crystal & symmetry & functional & V(300 K) from r2SCAN+U including phonons [A^3/atom] & measured \\
\hline
SmVO4 & P21/c & r²SCAN+U, at 300 K with vibrations & 13.08 & SmVO4 (I41/amd): volume = 13.89 Å³/atom (diffraction) \\